How well do first-principles methods describe hcp Sc (P63/mmc)?

Longitudinal speed of sound
- calculated, PET-OMAD-S (machine-learned potential): 5.096 km/s
- calculated, PBE: 5.65 km/s
- calculated, MS2: 6.07 km/s
- calculated, vdW-DF3-opt2: 5.71 km/s
- calculated, vdW-DF-cx: 5.7 km/s
- calculated, revTPSS: 5.75 km/s
- calculated, AM05: 5.7 km/s
- calculated, PET-OMat-S (machine-learned potential): 5.237 km/s
- calculated, r²SCAN+D3: 6 km/s
- calculated, r²SCAN: 5.558 km/s
- calculated, PBEsol: 5.72 km/s
- calculated, rev-vdW-DF2: 5.7 km/s
- calculated, LDA: 5.79 km/s
- calculated, r²SCAN+rVV10: 5.99 km/s
- lab: 5.57 km/s

Young's modulus
- calculated, revPBE: 73.5 GPa
- calculated, vdW-DF-cx: 85.1 GPa
- calculated, PBE: 79.77 GPa
- calculated, HSE06: 100 GPa
- calculated, revPBE+D3: 89.3 GPa
- calculated, PBE0: 106 GPa
- calculated, PBE+D3: 87.5 GPa
- calculated, rev-vdW-DF2: 84.1 GPa
- calculated, PET-OMat-S (machine-learned potential): 63.41 GPa
- calculated, PBEsol: 86.01 GPa
- calculated, LDA: 92.2 GPa
- calculated, PET-OMAD-S (machine-learned potential): 64.49 GPa
- calculated, r²SCAN: 74.66 GPa
- calculated, PET-MAD-S 1.6 (machine-learned potential): 84.09 GPa
- lab: 75.2 GPa (α, hcp, 300 K)
- lab: 77.6 GPa (single crystal, Hill average of measured single-crystal constants)

C33
- calculated, PBE0: 143 GPa
- calculated, rVV10: 105 GPa
- calculated, r²SCAN: 98.08 GPa
- calculated, PBEsol: 106.1 GPa
- calculated, PBE+D3: 108 GPa
- calculated, PBE: 100.4 GPa
- calculated, HSE06+D3: 156 GPa
- calculated, vdW-DF-cx: 106 GPa
- calculated, vdW-DF3-opt2: 106 GPa
- calculated, HSE06: 141 GPa
- calculated, vdW-DF2: 98.7 GPa
- calculated, B3LYP: 129 GPa
- calculated, LDA: 113 GPa
- calculated, BEEF-vdW: 78.5 GPa
- lab: 107 GPa (single crystal)
- lab: 106.9 GPa (hcp, single crystal, 298 K)
- lab: 106.2 GPa (single crystal, 300 K)
- lab: 105.1 GPa (α, close-packed hexagonal, single crystal, 300 K)